Calculated properties

[r²SCAN+rVV10] trigonal SrLuMgGa2S6F in P312: atomic volume = 22.6 Å3/atom
[DFT (r2SCAN)] tetragonal intermetallic LaGa6 in I4/mmm, (116) face: surface energy γ = 0.58 J m-2
[hybrid DFT (HSE06)] cubic calcium chloride in Fm-3m: computed band gap Eg = 6.29 eV [expt.: CaCl2 (Pnnm): band gap 10.5 eV (single crystal, XPS and quantum yield)]
[DFT (PBEsol)] hexagonal uranium arsenide in P63/mmc, wurtzite starting geometry: atomic volume = 29.0 Å3/atom [expt.: UAs (Fm-3m): volume 23.96 Å³/atom (diffraction)]